Simulation summary

At the r2SCAN meta-GGA level, Ni4AlAs3 [P-6m2] shows a density of states within about 0.2 eV of the Fermi level of 0.538 states/eV per atom. At the DFT (PBEsol) level, Rb6OTe2 [P-3m1] shows a static dielectric constant of 10. According to r2SCAN meta-GGA, Gd2Cu2Cd [P4/mbm] has a quadrupole coupling size (Cu) of 22.3 MHz, a highest NQR line (Cu) of 11.4 MHz, a field gradient Vzz (Cd) of 9.25 ×10²¹ V/m² and a field gradient's asymmetry (Cd) of 0.00. According to r2SCAN meta-GGA, Co5AuS8 [F-43m] has an elastic constant (C11) of 179 GPa, an elastic constant (C12) of 85.0 GPa and an elastic constant (C44) of 49.4 GPa. At the r2SCAN meta-GGA level, SrCa2Ga3 [Cmmm] shows a mean Bader charge (Sr) of 1.24 e, a mean Bader charge (Ca) of 1.31 e and a mean Bader charge (Ga) of -1.29 e. At the r2SCAN+rVV10 with HSE06 band edges level, a Sr2Ge(001)/As2Te3(100) stack shows a valence offset (film less substrate) of 0.54 eV and a conduction offset (film less substrate) of 0.66 eV. At the r2SCAN+U level, Na4AlCr3O8 [R-3m] shows a field gradient Vzz (Al) of 0.68 ×10²¹ V/m², a field gradient's asymmetry (Al) of 0.01, a quadrupole coupling size (Al) of 2.41 MHz, a highest NQR line (Al) of 0.722 MHz, a field gradient Vzz (Cr) of 1.15 ×10²¹ V/m² and a field gradient's asymmetry (Cr) of 0.28. At the r2SCAN shifted to the HSE06 gap level, SrCuSbOSe2 [P21/m] shows a refractive index at 589 nm (at 42° from c) of 2.55, a refractive index at 589 nm (at 18° from a) of 4.13 and a refractive index at 589 nm (along b) of 4.32. According to r2SCAN meta-GGA, NiAlSi [F-43m] has a calculated band gap of 0.0 eV. At the r2SCAN+rVV10 with HSE06 band edges level, a CaAl4O7(100)/BaGeO3(001) stack shows a valence offset (film less substrate) of 0.04 eV and a conduction offset (film less substrate) of 0.41 eV. At the HSE06+D3 level, N [P63/mmc] shows a calculated smallest direct gap of 9.334 eV. Experiment gives N2 (Pa-3) an optical gap of 8.5 eV (film, 6 K, VUV absorption). According to r2SCAN meta-GGA, CuBiOTe [P4/nmm] (+1.5% [100] uniaxial strain, lateral dimensions fixed) has a mean distance to the nearest neighbour of 2.500 Å, a shortest distance from O to its first shell of neighbours of 2.350 Å and a longest distance from O to its first shell of neighbours of 2.368 Å. At the r2SCAN meta-GGA level, Ra2CePtO6 [Fm-3m] shows a field gradient Vzz (Ra) of 0.00 ×10²¹ V/m², a field gradient Vzz (Ce) of 0.00 ×10²¹ V/m², a field gradient Vzz (Pt) of 0.00 ×10²¹ V/m², a field gradient Vzz (O) of 10.5 ×10²¹ V/m², a field gradient's asymmetry (O) of 0.00 and a quadrupole coupling size (O) of 6.48 MHz. At the r2SCAN meta-GGA level, the ScHfSb (001) surface [P4/nmm] (top layer Sc, then Sb) shows a work function of 2.8 eV. According to r2SCAN meta-GGA, Au8GaSi2 [C2/m] has an interband ε2 (3 eV) of 9.5 and an interband ε2 (5 eV) of 5.4. According to HSE06 hybrid DFT, Na6CuF12 [R-3] has a calculated band gap of 2.7 eV. At the DFT (PBEsol) level, LuZrN2 [R-3m] shows a density of states within about 0.2 eV of the Fermi level of 0.232 states/eV per atom, a mean Fermi velocity of 8.403 10⁵ m/s, a shear modulus (Hill average) of 170.4 GPa, a Young's modulus (Hill average) of 409.8 GPa, an elastic constant C11 of 453.9 GPa and an elastic constant C12 of 110.6 GPa. At the r2SCAN+U level, MnH2Se2O8 [P21/c] shows an elastic constant (C11) of 75.7 GPa, an elastic constant (C12) of 10.7 GPa, an elastic constant (C13) of 16.9 GPa, an elastic constant (C22) of 33.9 GPa, an elastic constant (C23) of 16.6 GPa and an elastic constant (C33) of 60.1 GPa. At the r2SCAN meta-GGA level, Tl3MgHg2F9 [P-3m1] shows an electrons per atom (filled shells, F 2p) of 5.7 and a band centre from the valence band top (filled shells, F 2p) of -2.39 eV. At the r2SCAN+rVV10 level, CsRb2GaBi2 [Ibam] shows a field gradient Vzz (Cs) of -13.9 ×10²¹ V/m², a field gradient's asymmetry (Cs) of 0.12, a quadrupole coupling size (Cs) of 1.15 MHz, a highest NQR line (Cs) of 0.247 MHz, a field gradient Vzz (Rb) of -5.42 ×10²¹ V/m² and a field gradient's asymmetry (Rb) of 0.39. According to Boltzmann equation in r2SCAN+rVV10, with Sr's mass set to 118.7, Sr2P2Se6 [P21/c] (temperature: 300, mass of: Sr, mass: 118.7) has a mean lattice thermal conductivity at 300 K by the Boltzmann equation in r2SCAN, with one element's mass changed of 1.24 W/(m K), a lattice thermal conductivity in its best direction at 300 K by the Boltzmann equation in r2SCAN, with one element's mass changed of 1.46 W/(m K), a lattice thermal conductivity in its worst direction at 300 K by the Boltzmann equation in r2SCAN, with one element's mass changed of 1.12 W/(m K), a ratio of the best direction's lattice thermal conductivity to the worst's at 300 K by the Boltzmann equation in r2SCAN, with one element's mass changed of 1.30, a mean lattice thermal conductivity with one isotope of each element at 300 K by the Boltzmann equation in r2SCAN, with one element's mass changed of 1.24 W/(m K) and a mean width of the phonons, as a share of their frequency, at 300 K by the Boltzmann equation in r2SCAN, with one element's mass changed of 1.88 %. According to r2SCAN+rVV10, Tm(OH)2Cl [P21/m] has a mean Bader basin volume (Tm) of 12.2 Å³, a mean Bader basin volume (O) of 12.6 Å³, a mean Bader basin volume (H) of 2.1 Å³ and a mean Bader basin volume (Cl) of 25.7 Å³. According to r2SCAN meta-GGA, HfZrCr4 [F222] has a calculated band gap with spin-orbit coupling of 0.00 eV. At the r2SCAN meta-GGA level, IrIn3 [Pnma] shows an electrons per atom (filled shells, Ir 5d) of 8.1, a band centre from the Fermi level (filled shells, Ir 5d) of -2.82 eV, an electrons per atom (filled shells, In 5s) of 1.1, a band centre from the Fermi level (filled shells, In 5s) of -5.90 eV, an electrons per atom (filled shells, In 5p) of 1.9 and a band centre from the Fermi level (filled shells, In 5p) of -3.89 eV.